DFT results

Th<sub>2</sub>IrGe<sub>2</sub> (No. 12) / PET-MAD, quasi-harmonic to first order, at constant pressure (on a structure that the potential relaxed and DFT didn't) / MLIP-predicted specific heat at constant pressure at room temperature 122.5 J/(mol K)
MgNb<sub>2</sub>CN<sub>2</sub> (No. 164) / a learned potential, quasi-harmonic to first order, at constant pressure, on a structure that the potential relaxed and DFT didn't / MLIP-predicted specific heat at constant pressure at room temperature 112.2 J/(mol K)
MgHgTe2 (I-42d) / a learned potential, quasi-harmonic to first order, at constant pressure, on a structure that the potential relaxed and DFT didn't / MLIP-predicted specific heat at constant pressure at room temperature 96.0 J/(mol K)
ScZrN<sub>2</sub> (No. 123) / PET-OMAD, quasi-harmonic to first order, at constant pressure (on a structure that the potential relaxed and DFT didn't) / MLIP-predicted specific heat at constant pressure at room temperature 76.4 J/(mol K)
VAlB4 (Immm) / a learned potential, quasi-harmonic to first order, at constant pressure, on a structure that the potential relaxed and DFT didn't / MLIP-predicted specific heat at constant pressure at room temperature 91.8 J/(mol K)
Ag2Al (Pnma) / a learned potential, quasi-harmonic to first order, at constant pressure, on a structure that the potential relaxed and DFT didn't / MLIP-predicted specific heat at constant pressure at room temperature 74.4 J/(mol K) [measured: Ag2Al (P63/mmc): heat capacity = 75.3 J/(mol K) (298 K)]
Pd<sub>2</sub>In<sub>3</sub>Pb (No. 51) / a learned potential, quasi-harmonic to first order, at constant pressure, on a structure that the potential relaxed and DFT didn't / MLIP-predicted specific heat at constant pressure at room temperature 150.0 J/(mol K)
shandite-type Pd<sub>3</sub>Tl<sub>2</sub>S<sub>2</sub> / PET-OMAD, quasi-harmonic to first order, at constant pressure (on a structure that the potential relaxed and DFT didn't) / MLIP-predicted specific heat at constant pressure at room temperature 172.9 J/(mol K)
LaPt<sub>3</sub>P (No. 129) / a learned potential, quasi-harmonic to first order, at constant pressure, on a structure that the potential relaxed and DFT didn't / MLIP-predicted specific heat at constant pressure at room temperature 120.0 J/(mol K)
ScPtAl (No. 62) / PET-OMat, quasi-harmonic to first order, at constant pressure, on a structure that the potential relaxed and DFT didn't / MLIP-predicted specific heat at constant pressure at room temperature 70.2 J/(mol K)
LaCuSi (No. 194) / PET-OMat, quasi-harmonic to first order, at constant pressure, on a structure that the potential relaxed and DFT didn't / MLIP-predicted specific heat at constant pressure at room temperature 72.9 J/(mol K)
Rh4IrGe3 (Pbam) / a learned potential, quasi-harmonic to first order, at constant pressure, on a structure that the potential relaxed and DFT didn't / MLIP-predicted specific heat at constant pressure at room temperature 190.4 J/(mol K)
BaSrPt (No. 160) / a learned potential, quasi-harmonic to first order, at constant pressure, on a structure that the potential relaxed and DFT didn't / MLIP-predicted specific heat at constant pressure at room temperature 74.4 J/(mol K)
NiBi<sub>2</sub>Se (No. 166) / a learned potential, quasi-harmonic to first order, at constant pressure, on a structure that the potential relaxed and DFT didn't / MLIP-predicted specific heat at constant pressure at room temperature 99.2 J/(mol K)
Zr<sub>3</sub>V<sub>2</sub>Ge<sub>3</sub>B (No. 193) / a learned potential, quasi-harmonic to first order, at constant pressure, on a structure that the potential relaxed and DFT didn't / MLIP-predicted specific heat at constant pressure at room temperature 200.7 J/(mol K)
LiPd<sub>2</sub>Si<sub>2</sub> (No. 139) / PET-OMAD, quasi-harmonic to first order, at constant pressure, on a structure that the potential relaxed and DFT didn't / MLIP-predicted specific heat at constant pressure at room temperature 115.5 J/(mol K)
MnSiF<sub>6</sub> (No. 149) / PET-OMat, quasi-harmonic to first order, at constant pressure (on a structure that the potential relaxed and DFT didn't) / MLIP-predicted specific heat at constant pressure at room temperature 156.8 J/(mol K)
T′-Sm<sub>2</sub>CuO<sub>4</sub> / a learned potential, quasi-harmonic to first order, at constant pressure, on a structure that the potential relaxed and DFT didn't / MLIP-predicted specific heat at constant pressure at room temperature 148.4 J/(mol K) [measured: heat capacity = 152 J/(mol K) (298 K, low-temperature calorimetry of Holubar et al.)]
LiNi<sub>2</sub>H<sub>3</sub> (No. 15) / a learned potential, quasi-harmonic to first order, at constant pressure, on a structure that the potential relaxed and DFT didn't / MLIP-predicted specific heat at constant pressure at room temperature 97.2 J/(mol K)
K3ScB2O6 (Pnnm) / a learned potential, quasi-harmonic to first order, at constant pressure, on a structure that the potential relaxed and DFT didn't / MLIP-predicted specific heat at constant pressure at room temperature 212 J/(mol K)
Ti<sub>6</sub>AuZn (No. 225) / a learned potential, quasi-harmonic to first order, at constant pressure, on a structure that the potential relaxed and DFT didn't / MLIP-predicted specific heat at constant pressure at room temperature 190.4 J/(mol K)
NaBaLaCl<sub>6</sub> (No. 143) / a learned potential, quasi-harmonic to first order, at constant pressure, on a structure that the potential relaxed and DFT didn't / MLIP-predicted specific heat at constant pressure at room temperature 222.3 J/(mol K)